With r²SCAN, we obtain for K3SbS4 (Cmc21) (remark: without LO-TO splitting) a highest zone-center phonon of 378 cm-1. As measured, it has a highest zone-centre phonon of 390 cm⁻¹ (powder, Raman).
Calculations on GaAl2P2N (Cm) with PBEsol (remark: without LO-TO splitting) yield a highest zone-center phonon of 630 cm-1.
Calculations on wurtzite magnesium telluride with PBEsol (remark: without LO-TO splitting) yield a highest zone-center phonon of 261 cm-1.
Calculations on fluorite-type CoSi2 (Fm-3m) (+0.75% uniaxial strain along [001]) with PBE+rVV10L (remark: without LO-TO splitting) yield a highest zone-center phonon of 335 cm-1.
With EAM (force field), we obtain for TiAg3 (P4/mmm) (remark: without LO-TO splitting) a highest zone-center phonon of 224 cm-1.
Calculations on LaAgCdAs2 (P3m1) with r2SCAN+rVV10 (remark: without LO-TO splitting) yield a highest zone-center phonon of 185 cm-1.
Calculations on TeO2 (tellurium dioxide) (P2_12_12_1) with r2SCAN+D4 (remark: without LO-TO splitting) yield a highest zone-center phonon of 814 cm-1. In experiments on TeO2 (alpha-TeO2 tetragonal, P41212), the highest zone-centre phonon is 784 cm⁻¹ (single crystal, polarized Raman).
With r2SCAN+rVV10, we obtain for scheelite-type NaBiMo2O8 (I-4) (remark: without LO-TO splitting) a highest zone-center phonon of 887 cm-1.
Calculations on Y6MoO12 (R-3) with r²SCAN (remark: without LO-TO splitting) yield a highest zone-center phonon of 761 cm-1.
Calculations on KNi2S3 (P-3m1) with r²SCAN (remark: without LO-TO splitting) yield a highest zone-center phonon of 387 cm-1.
Calculations on rock-salt SrS (Fm-3m) (at 8 GPa) with PBEsol (remark: without LO-TO splitting) yield a highest zone-center phonon of 232 cm-1. Measurements on SrS (Fm-3m) at ambient pressure find a zone-centre TO phonon of 185 cm⁻¹.
Calculations on NbSi2P4H (P6_3/mmc) with r2SCAN+rVV10 (remark: without LO-TO splitting) yield a highest zone-center phonon of 1095 cm-1.
With r²SCAN, we obtain for hexagonal close-packed zinc (remark: without LO-TO splitting) a highest zone-center phonon of 129 cm-1. In the lab, it shows a highest zone-centre phonon of 152 cm⁻¹ (hcp, 80 K, Γ3+ mode).
Calculations on defect chalcopyrite cadmium thiogallate (under 3 GPa pressure) with PET-OMAD-S (machine-learned potential) (remark: without LO-TO splitting) yield a highest zone-center phonon of 379 cm-1. When CdGa2S4 (I-4) at ambient pressure is measured, the highest zone-centre phonon is 367 cm⁻¹ (infrared reflectivity).
With r²SCAN, we obtain for HgIn2O4 (Fd-3m) (remark: without LO-TO splitting) a highest zone-center phonon of 585 cm-1.
With PBEsol, we obtain for c-boron phosphide (remark: without LO-TO splitting) a highest zone-center phonon of 810 cm-1. Measurements on it find a highest zone-centre phonon of 794 cm⁻¹ (zinc blende, 300 K, Raman scattering).